Curie-Weiss temperature: theory against experiment

### Gd3Ga5O12 garnet
| source | value | notes |
|---|---|---|
| DFT-r2SCAN | -3.3 K | calculated |
| measured | -2.3 K | garnet, magnetic susceptibility |

### LiLa2ReO6 (P21/c)
| source | value | notes |
|---|---|---|
| DFT-r2SCAN | 0.27 K | calculated |
| measured | -204 K | - |

### cubic perovskite TlMnCl3
| source | value | notes |
|---|---|---|
| r2SCAN+U fit to orders | -188 K | calculated |
| r2SCAN+U+rVV10 fit to orders | -215 K | calculated |
| r2SCAN linear response | -251 K | calculated |
| r2SCAN+U+rVV10 | -215 K | calculated |
| measured | -231 K | powder, fit above 160 K |

### K2NiF4-type Sr2VO4
| source | value | notes |
|---|---|---|
| r2SCAN+U | -281 K | calculated |
| measured | 47 K | tetragonal, polycrystal, Curie-Weiss fit above 100 K, SQUID magnetometry |

### cubic double perovskite Ba2MgReO6
| source | value | notes |
|---|---|---|
| DFT-r2SCAN | 323 K | calculated |
| measured | -14 K | - |

### ZnCr2Se4 (Fd-3m)
| source | value | notes |
|---|---|---|
| DFT-r2SCAN | 193 K | calculated |
| r2SCAN fit to orders | 193 K | calculated |
| measured | 115 K | spinel |
| measured | 90 K | from the magnetic susceptibility |

### α-CoSO4
| source | value | notes |
|---|---|---|
| r2SCAN+U fit to orders | -31 K | calculated |
| r2SCAN+U | -31 K | calculated |
| measured | -47 K | α |